Calculated properties

Li4RhPdCd2 (P-4m2) / r2SCAN / occupation n_4d per Rh atom 8.9 / occupied Rh 4d band centre relative to E_F -1.59 eV / occupation n_4d per Pd atom 9.7 / occupied Pd 4d band centre relative to E_F -2.71 eV / occupation n_4d per Cd atom 10 / occupied Cd 4d band centre relative to E_F -8.88 eV
metaboric acid (P4_1) / a learned potential, on a structure that the potential relaxed and DFT didn't / V_MLIP (MLIP-relaxed geometry, not DFT-relaxed) 6.72 Å³ per atom / ΔE_f with both energy and relaxation from an ML potential instead of DFT -2.047 eV/atom / ΔE_MLIP vs. competing phases (MLIP-relaxed, not DFT-relaxed) 75 meV atom⁻¹ [lab value: HBO2 (P21/c): volume 8.88 Å³/atom (diffraction); HBO2 (orthorhombic, HBO2-III, Pnma): formation enthalpy -789 kJ/mol (298.15 K)]
1L-In2Se3-oct/1L-BiOI / HSE06 with r²SCAN's spin-orbit shift / calculated E_g(BiOI) 2.01 eV / calculated E_g(In2Se3-oct) 1.50 eV
TaPd5 (P2/m) / TM / volume per atom 15.0 Å³ per atom
rubidium vanadium(III) diphosphate (P2_1/c) / r²SCAN+U / magnetic polarization J 0.15 T
LaAgO3 (R-3c), using the LaCuO3 cell parameters / SevenNet-l3i5 (machine-learned potential) / lowest ω_opt(Γ) (< 0 if imaginary) -123.3 cm^-1
Rb3Na2SiP3 (Cmce) / LAK / volume per atom 27.2 Å³ per atom
YScPd14 (P4/mmm) / r2SCAN / Y 4d contribution to N(E_F) in states per eV per Y atom 0.16 / Sc 3d contribution to N(E_F) in states per eV per Sc atom 0.16 / Pd 4d contribution to N(E_F) in states per eV per Pd atom 0.82
Au4GeBi (F-43m) / r2SCAN / CIELAB lightness 78 / CIELAB a* 1 / CIELAB yellow-blue coordinate b* -2 / C* (CIELAB color) 2
La3MgAlSe7 (P6_3) / r²SCAN+rVV10 / occupation n_5d per La atom 1.8 / occupation n_4f per La atom 0.2 / VBM-referenced center of mass of the occupied La 4f partial DOS -1.32 eV / occupation n_3p per Al atom 1.7 / occupation n_4p per Se atom 4.8 / VBM-referenced center of mass of the occupied Se 4p partial DOS -1.95 eV
InAl3AsBi3 (Amm2) / LDA / calculated bandgap energy 0.00 eV
calcium pyroarsenate (P-1) / r2SCAN / mean Bader effective charge Q_B of Ca 1.66 e / mean Bader effective charge Q_B of As 2.83 e / mean Bader effective charge Q_B of O -1.28 e
Pt2SnSb (Pmma) / r2SCAN / elastic constant C11 265 GPa / elastic constant C12 96.0 GPa / elastic constant C13 97.4 GPa / elastic constant C22 185 GPa / elastic constant C23 126 GPa / elastic constant C33 186 GPa
Hf2Mo2C3 (C2/m) / r2SCAN / DOS at E_F with SOC 0.39 per eV per atom
Hf0.62Si0.38O1.69N0.21 glass / r²SCAN+rVV10 (remark: a learned potential made the glass) / electronic contribution to the dielectric constant 3.74 / static dielectric constant 13.2
KTlI2 (R3m) / TASK / CBM effective mass 0.54 m₀
Cs2KI3 (P-3m1) / r²SCAN+rVV10 / formation energy -1.73 eV/atom
Ag3In(AsO4)2 (C2/m) / r²SCAN with spin–orbit coupling (remark: The undoped crystal's own electrons and holes change the coefficient by 10 μV/K or more up to 10¹⁸ per cm³ at 600 K and up to 10¹⁹ at 900 K, and the second set's often at heavier doping and lower temperature too. Those values, of which some even have their sign reversed, hang on the gap, and on giving electrons and holes the same relaxation time. r2SCAN usually makes a gap too narrow. HSE06 gives these bands a gap of 2.00 eV) / S (undoped, highest-σ direction, 600 K) -608 uV/K / S (undoped, highest-σ direction, 900 K) -424 uV/K / thermopower S at 600 K (undoped, direction of second-highest electrical conductivity) -628 uV/K / thermopower S at 900 K (undoped, direction of second-highest electrical conductivity) -430 uV/K / undoped Seebeck coefficient along the third-best conducting direction at 600 K -611 uV/K / undoped Seebeck coefficient along the third-best conducting direction at 900 K -423 uV/K
VFeO3 (R3c) / r2SCAN / crystal density 5.136 g cm⁻³ / ⟨d_NN⟩ 1.951 Å / a 5.046 Å / lattice parameter c 13.62 Å / average bond length from Fe to its 6 closest atoms 2.069 Å / average bond length from V to its 6 closest atoms 1.982 Å
SrSiTeO6 (11-22) surface (P312), terminated by O over O, from the bulk band edges / r2SCAN / surface EA 3.32 eV
Ca2Ag3Ga4Sn (P-4m2) / r2SCAN / CIELAB lightness 78 / CIELAB a* 0.00 / CIELAB yellow-blue coordinate b* -5 / C* (CIELAB color) 5
CeRhC2 (P43) / r2SCAN / solar absorptance of an opaque sample 56 % / VLT (10 nm film) 25 % / spectral width of the hyperbolic regime 0.00 eV / average interband ε₂ between 800 and 2500 nm 9.9
BeCN2 (I-4m2) / PET-MAD-S 1.6 (machine-learned potential) / bulk elastic modulus 136 GPa
Sr2Ni3CuGe4 (P-4m2) / r2SCAN / density of electronic states at ε_F 0.50 per eV per atom